DFT results

At the r2SCAN level, Ba2NiFeO6 in #123 shows a formation energy with respect to competing phases of 160 meV per atom and a DOS at the Fermi level of 0.54 per eV per atom.
At the HSE06 level, BaRu2O5F2 in #5 shows a mean atomic volume of 13.8 Å³/atom.
According to r2SCAN+U, Na2Ni3O6 in C2/m has a crystallographic density D_x of 4.61 g/cm³ and a formation energy with respect to competing phases of -4 meV per atom.
According to LDA, Y2ZnTl in Fm-3m has a repulsive spin-fluctuation interaction strength μ_s of 0.36.
At the HSE06 level, BiSbS3 in #11 shows a calculated smallest direct gap of 1.37 eV.
According to r2SCAN, Li5FeGe2O8 in #5 has a maximum local spin moment of 4.040 μ_B.
At the HSE06 level, beta-Cu2HgI4 in #121 shows a calculated band gap E_g of 1.78 eV. Experimentally, Cu2HgI4 (I-42m) has a band gap of 1.96 eV (film, optical measurement).
According to PBEsol, CuAu-type NbIr has a DOS near E_F (about ±0.2 eV) of 0.804 states/eV per atom, a Fermi-surface average of v_F of 6.226 10⁵ m/s, a G_Hill of 118.0 GPa, an E_VRH of 310.6 GPa, a c11 of 474.4 GPa and a c12 of 147.3 GPa. Experimentally, NbIr (P4/mmm) has a Young's modulus of 268 GPa (L1_0).